crystal & symmetry & system & theory & remark & result & observed \\
\hline
TaRuO4 & Cmmm & - & PBEsol & doubtful & lowest optical phonon at the zone centre (negative if imaginary) -58.87 cm⁻¹ & - \\
Ca$_{2}$CuFeO$_{3}$Se & P4/nmm & - & r2SCAN & - & lowest optical vibration at Γ 29 cm⁻¹ & - \\
MnNb$_{4}$C$_{2}$S$_{4}$ & P2/m & - & r2SCAN & - & field gradient Vzz (Mn) -2.25 ×10²¹ V/m²; field gradient's asymmetry (Mn) 0.71; quadrupole coupling size (Mn) 18.0 MHz; highest NQR line (Mn) 4.98 MHz & - \\
La$_{6}$CoRu$_{2}$Au & R3 & - & r2SCAN & - & permittivity at 633 nm (ε1) -1.1; permittivity at 633 nm (ε2) 23 & - \\
V$_{5}$W$_{3}$O$_{20}$ & P1 & - & r2SCAN+U and HSE06 & - & highest polar longitudinal frequency 1062 cm-1 & - \\
AlCrF$_{5}$ & Immm & - & HSE06 & - & theoretical least direct gap 3.48 eV & - \\
La$_{2}$YInO$_{6}$ & P2$_{1}$/c & at 300 K & r2SCAN & - & cubic forces at classical thermal displacements percent of harmonic 16; four phonon percent of heat carrying phonons scattering 14; tunnelling percent of conductivity 18 & - \\
Ge$_{3}$S$_{5}$Te & P3m1 & - & TM & - & density of states within about 0.2 eV of the Fermi level 0.255 states/eV per atom & - \\
Cu2ZnGeTeS3 & Cm & W on Cu's site & r2SCAN, against HSE06's band edges & - & defect's donor level, below the conduction-band bottom 0.41 eV; defect's acceptor level, above the valence-band top 0.93 eV; defect's deepest level, from the nearer band edge 0.42 eV; peak of the defect's emission 0.59 eV; defect's classical barrier to capture 0.73 eV & - \\
InGaZnO4 & - & Ca migration by the interstitial mechanism, ordered crystalline, charge +2 & CCSD(T) embedded in RPA+ & this method missed its lab check & migration barrier (along [0 1 0]) 1.45 eV & - \\
FeSn$_{2}$ & Fm$\bar{3}$m & - & r2SCAN & - & unscreened plasma energy of free electrons 3.48 eV; lowest plasmon 14.41 eV; sunlight absorbed by an opaque piece 38 %; daylight through a 10 nm film 15 %; mean interband ε2 from 800 to 2500 nm 46 & - \\
V$_{3}$WGa$_{2}$C$_{2}$ & P3m1 & - & MS-PBEl & - & volume 12 Å³ per atom & - \\
MgInCrO4 & P4122 & at 300 K & r2SCAN+U & - & median free path (heat carriers) 300 nm; median speed (heat carriers) 3.5 km/s; median lifetime (heat carriers) 63 ps & - \\
orthorhombic MoGe$_{2}$ & - & p-type transport & r2SCAN + spin-orbit coupling & The undoped crystal's own electrons and holes change the coefficient by 10 μV/K or more up to 10²¹ per cm³ at 300 K, up to 10²¹ at 600 K and up to 10²¹ at 900 K, and the second set's often at heavier doping and lower temperature too. Those values, of which some even have their sign reversed, hang on the overlap, and on giving electrons and holes the same relaxation time & Seebeck coefficient at 600 K (doping 1e+18 per cm³) 1 μV/K; Seebeck coefficient at 600 K (doping 1e+20 per cm³) 6 μV/K; Seebeck coefficient at 600 K (doping 1e+21 per cm³) 33 μV/K & - \\
MgGeN$_{2}$ & I$\bar{4}$2d & Va$_{Ge}$ & r2SCAN with HSE06 band edges & - & unpaired electrons (charge +4) 0.00; unpaired electrons (charge +3) 1; unpaired electrons (charge +2) 0.00; unpaired electrons (charge +1) 1; unpaired electrons (charge 0) 0.00; unpaired electrons (charge -1) 1 & - \\
AlPO$_{4}$ & P2$_{1}$ & - & r2SCAN & signs depend on the cell's orientation & Pockels coefficient (r41) 0.04 pm/V & - \\
Ge$_{3}$AsP$_{2}$ & C2/m & p-type transport & HSE06 + spin-orbit coupling & - & highest power factor over relaxation time (300 K) 6.8 ×10¹⁰ W/(m K² s); highest power factor over relaxation time (600 K) 15 ×10¹⁰ W/(m K² s); highest power factor over relaxation time (900 K) 22 ×10¹⁰ W/(m K² s) & - \\
Y$_{3}$Rh$_{4}$In$_{4}$ & Immm & - & r2SCAN & - & resistivity times mean free path along worst axis 29.8 ×10⁻¹⁶ Ω m² & - \\
Y$_{2}$Sc$_{4}$Sn$_{3}$O$_{2}$ & I4/mmm & - & optPBE-vdW & - & density of states within about 0.4 eV of the Fermi level 0.540 states/eV per atom & - \\
GaAsO$_{4}$ & Cmcm & - & r2SCAN & - & volume 11 Å³ per atom & GaAsO4 (P3121): volume 13.61 Å³/atom (173 K, diffraction) \\
CsZn2(BO3)Cl2 & R32 & - & r2SCAN & signs depend on the cell's orientation & second-harmonic coefficient (d11) 0.60 pm/V & - \\
LaTiO$_{2}$N & I2$_{1}$2$_{1}$2$_{1}$ & - & HSE06 & - & theoretical band gap 2.3 eV & - \\
Mn$_{12}$Ge$_{5}$ & R32 & - & r2SCAN & - & volume 15 Å³ per atom & - \\
NiGa2O4 & Imma & - & r2SCAN+U & - & bulk modulus 193 GPa & - \\
Cu$_{3}$Ga$_{3}$SiSe$_{8}$ & P$\bar{4}$ & H$_{i}$, in the growth that favours it most & r2SCAN with HSE06 band edges & - & formation energy with Fermi level in mid gap 1.78 eV & - \\
rock-salt RbH & Fm-3m & Rb vacancy, in equilibrium with the phases into which the crystal would decompose & r2SCAN+rVV10 with HSE06 band edges & further charges may be stable & formation energy with Fermi level in mid gap 1.96 eV & - \\
popovite (Cu$_{5}$O$_{2}$(AsO$_{4}$)$_{2}$) & - & temperature: 300 & Boltzmann equation in PET-OMat, on a structure that the potential relaxed and DFT didn't & without scattering by spins & lattice thermal conductivity along b at 300 K by the Boltzmann equation in a learned potential 2.60 W/(m K); lattice thermal conductivity along c at 300 K by the Boltzmann equation in a learned potential 2.40 W/(m K) & - \\
Ce$_{5}$Nd$_{3}$N$_{8}$ & R$\bar{3}$m & - & r2SCAN & - & nearest neighbours (Ce–N) 2.51 Å; nearest neighbours (Nd–N) 2.59 Å & - \\
Ni2GaO4 & Fd-3m & (111) surface, ending in half a plane of Ni over Ga & r2SCAN & - & work function 4.0 eV & - \\
TiMoN & P4/mmm & - & HSE06 & doubtful: it includes the strain energy of another functional's geometry & energy of formation -0.9 eV per atom & - \\
RhTeCl & C2/m & - & HSE06 + spin-orbit coupling & - & undoped conductivity over relaxation time (900 K) 0.00086 ×10¹⁸ per Ω m s & - \\
ZrAg$_{2}$In$_{4}$ & P4/mmm & - & PBEsol & without LO-TO splitting & top optical phonon 192 cm⁻¹ & - \\